[PBEsol] wurtzite GaSb: elastic stiffness coefficient c44 = 24.24 GPa, νH = 0.253, theoretical Vickers hardness (Hv, empirical model) = 4.540 GPa, longitudinal sound velocity vl (polycrystalline) = 4.039 km s⁻¹, polycrystalline transverse sound velocity = 2.322 km s⁻¹, θD from the mean sound velocity = 251.3 K; vs experiment: GaSb (F-43m): Poisson's ratio 0.248 (isotropic average of measured elastic constants), Knoop hardness 448 kgf/mm², or 4.39 GPa (single crystal), longitudinal speed of sound 4.26 km/s (298 K), transverse speed of sound 2.52 km/s; GaSb (zincblende, F-43m): Debye temperature 266 K (300 K)
[r2SCAN] PbCdUO6 [Pmma]: net magnetization = 0.00 μB per atom
[r2SCAN+rVV10] ordered NaSr0.5Ca0.5HgBi [I-42d]: heat of formation = -0.69 eV/atom
[r2SCAN] Ir4TiSc3 [P4/mmm]: hyperbolic window width = 0.00 eV, mean imaginary part of the interband dielectric function from 800 to 2500 nm = 34
[PBEsol] Sc4Ni6SiGe [P-3m1], +0.8% uniaxial strain along [11-20]: V/N = 13.7 Å3/atom
[PBEsol] ZnRuLa [P-6m2]: V/N = 20.9 Å3/atom
[r2SCAN] La5Si3N9 [Cmce]: E(VB) − E(VB−1) = 0.00 eV
[MACE-MPA-0 (machine-learned potential)] ordered ScTa0.5Nb0.5O4 [Pnc2]: V/N = 11.9 Å3/atom
[r2SCAN] CuIrMg [Imma]: Drude plasma energy ħΩ_p = 4.58 eV, RMS Fermi velocity = 4.92 ×10⁵ m/s, resistivity–mean free path product (ρλ) = 12.4 ×10⁻¹⁶ Ω m², lowest Drude plasma frequency = 3.63 eV, highest plasma frequency ωp in any direction = 5.60 eV, resistivity × MFP along the best axis = 9.05 ×10⁻¹⁶ Ω m²
[r2SCAN] CaTaO2N [Pmc21]: max. thickness-shear k² = 14.3 %, largest effective e31 of a substrate-clamped film = 2.58 C/m², highest piezoelectric harvester figure of merit = 7.8 GPa
[r2SCAN] Sr2GaSn [Amm2]: occupation n_5p per Sn atom = 3.6, mean energy of the filled tin 5p states measured from the Fermi level = -1.58 eV
[r2SCAN shifted to the HSE06 gap] Ag3Ca2AsO6 [C2/m]: refractive index at 589 nm normal to the ab plane = 2.18, refractive index na at 589 nm = 2.25, refractive index along the b axis at 589 nm = 2.25
[r2SCAN] Ba2AgIn4Ga3 [P-4m2]: interband ε2 at 0.5 eV = 66, interband ε2 at 0.75 eV = 31, interband ε2 at 1 eV = 26, interband ε2 at 1.25 eV = 22, interband ε2 at 1.5 eV = 25, interband ε2 at 2 eV = 23
[r2SCAN] Au11CaGe [C2/m]: heat of formation = -0.16 eV/atom
[r2SCAN+rVV10] Mg7SBr12 [R-3]: hole effective mass in the ab plane = 4.8 m_0, effective mass of holes in the c direction = 7.3 m_0
[r2SCAN and HSE06] IrBiY2O8 [Cmmm]: low-frequency dielectric constant = 18.2
[r2SCAN+rVV10] Pm-3m HoHg(110) on R-3m GaGeTe(0001) (remark: this method failed a lab check: work of separation): separation work = 0.77 J m⁻²
[PBEsol] RhTa [P21/m]: νH = 0.344, longitudinal sound velocity vl (polycrystalline) = 4.921 km s⁻¹, polycrystalline transverse sound velocity = 2.397 km s⁻¹, θD from the mean sound velocity = 321.3 K
[PBEsol] Al4La [I4/mmm], neutral Al monovacancy (V_Al) (4-fold site), 25-atom supercell, La-rich conditions: defect formation energy = 0.00 eV
[r2SCAN+rVV10] 2H-MoS2 [P63/mmc], neutral Mo vacancy, Mo-rich: unrelaxed defect formation energy = 7.58 eV, Δμ_tot = 0.0 Bohr magnetons
[PBEsol] ordered Hf0.5Zr0.5Li [P4mm], in the HfZrAg2 lattice: lowest q = 0 optical phonon frequency ν_opt (minus sign if imaginary) = 133.3 cm^-1
[r2SCAN+U] Ni2LaO4 [C2/c]: electron effective mass for density of states calculations = 0.70 m_0, NC (300 K) = 1.5e+19 cm^-3, energy difference from the first conduction band to the next with the same spin = 0.72 eV, exchange splitting between the conduction band minima of the two spin channels = 0.31 eV, hole effective mass mp* = 4.6 m_0, DOS effective mass m*_DOS (holes) = 3.8 m_0
[r2SCAN+rVV10] alphaII-VO5P: bulk modulus B = 56 GPa
[r2SCAN+rVV10] Pb3O6S [Cmcm]: D_calc = 7.11 g/cm³; vs experiment: Pb3O6S (β, monoclinic, P21/m): density 7.6 g/cm³
[r2SCAN] SrGeF6 [Fm-3m]: conduction-band effective mass = 0.65 m_0
[HSE06] antifluorite Na2S [Fm-3m]: calculated electronic band gap = 3.57 eV
[r2SCAN+rVV10] tetragonal CuGaSe2(101) covered by cubic AlAs(110), fit 2: separation work = 0.678 J m⁻², shortest nearest-neighbour distance across the interface = 2.39 Å, interfacial dipole = -0.215 eV
[r2SCAN] LiAgPb2F6 [R-3]: convex hull distance ΔE_hull = 30 meV/atom, cohesive energy (E_coh) = 3.91 eV/atom, D_calc = 7.28 g/cm³, DFT+SOC formation energy = -2.299 eV/atom
[r2SCAN+rVV10] monoclinic BiO2(11-1) covered by tetragonal Mo3B2(100) (remark: this method failed a lab check: work of separation): separation work = 4.91 J m⁻²
[N12-SX] CsPN2 [Fd-3m] (remark: doubtful): direction-averaged hole mass mh (harmonic mean) = 0.694 m_0
[r2SCAN+U] SnMnMgO4 [Imma], at T = 300 K: cutoff frequency for 50% of the phonon heat transport = 62 cm^-1, cutoff frequency for 90% of the phonon heat transport = 137 cm^-1
[r2SCAN+rVV10] ZrGaBa2Te5 [Cmc21]: elastic stiffness constant C44 = 12.6 GPa, elastic stiffness constant C55 = 31.7 GPa, elastic stiffness constant C66 = 22.2 GPa